Laboratory data

composition & method & volume of the unit cell [Å³] \\
\hline
PSBr3 (cubic, Pa-3, Z = 8, X-ray diffraction) & experiment & 1342 \\
PtO2 (P63mc, 6 atoms per cell, powder) & experiment & 69.24 \\